Simulation summary

1. rutile (titanium(IV) oxide), [100] axis strained uniaxially by -1%: GW (G0W0 from PBE) calculated band gap 3.15 eV [observed: unstrained TiO2 (rutile, P42/mnm): band gap = 3.0 eV]
2. monoclinic ordered MgTe0.75Se0.25 in Cm: DFT (LDA) calculated band gap 1.98 eV
3. tetragonal AlBN2 in P-4m2: PW91 calculated band gap 3.10 eV
4. tetragonal ordered Mg0.5Zn0.5O in P4/mmm, +1.5% [001]/[100] shear strain: HSE06@PBE calculated band gap 3.49 eV [observed: Mg0.5Zn0.5O (alloy): band gap = 4.5 eV (film, metastable solid solution)]
5. orthorhombic PbLuCuS3 in Cmcm: DFT-HSE06 calculated band gap 2.35 eV
6. matlockite (lead chloride fluoride) in P4/nmm: an optimally tuned hybrid with spin-orbit coupling calculated band gap 5.12 eV [observed: optical gap = 4.59 eV (single crystal, transmission edge)]
7. rhombohedral Sr3Zn2In4P6 in R-3m: DFT-HSE06 calculated band gap 1.22 eV
8. tetragonal PbLaAuF8 in I-4: DFT-r2SCAN calculated band gap 1.46 eV
9. orthorhombic Ba3TaAs3O in Pnma: DFT-HSE06 calculated band gap 1.64 eV
10. orthorhombic Sr7Ge2Te2S7 in Pmn21: DFT-r2SCAN calculated band gap 0.89 eV
11. rock-salt NaCl, [111] axis strained uniaxially by +3%: DFT-PBE calculated band gap 5.10 eV [observed: unstrained NaCl (Fm-3m): band gap = 8.81 eV]
12. beta-cadmium monouranate: DFT-HSE06 calculated band gap 3.86 eV
13. monoclinic Li4As2O7 (lithium diarsenate) in C2: DFT-r2SCAN calculated band gap 4.75 eV
14. orthorhombic K2CuMnCl6 in Pbam: r²SCAN+rVV10 calculated band gap 0.00 eV
15. hexagonal lanthanum sesquioxide: DFT-HSE06 calculated band gap 5.28 eV [observed: band gap = 6.0 eV]
16. AlB2-type scandium diboride in P6/mmm, +1.5% [11-20]/[0001] shear strain: DFT-r2SCAN calculated band gap 0.00 eV [observed: unstrained ScB2 (P6/mmm): band gap = 0 eV (a metal, no gap)]
17. NbSe2Br2 in C2/m: HSE06+D3 calculated band gap 1.57 eV
18. cubic zinc telluride, (110) in-plane biaxial strain of -1%: DFT-HSE06 calculated band gap 2.28 eV [observed: unstrained ZnTe (F-43m): band gap = 2.26 eV (bulk)]
19. zinc-blende cadmium(II) telluride in F-43m, uniaxial ε_[111] = -3%, ε⊥ = 0: revPBE+D3(BJ) calculated band gap 0.84 eV [observed: unstrained CdTe (zinc blende, F-43m): band gap = 1.5 eV]
20. Rb2Tl2GeO4 in P21/c: r²SCAN+rVV10 calculated band gap 2.75 eV
21. Na4CuAuAs2 in C2/m: DFT-HSE06 calculated band gap 1.08 eV
22. tetragonal Sr2CaN2 in I4/mmm: DFT-PBEsol calculated band gap 0.00 eV
23. Rb2HgTe2 in Ibam: GW (G0W0 from r²SCAN) calculated band gap 2.61 eV
24. Cu4VPCl6 in F-43m: r²SCAN+U calculated band gap 0.00 eV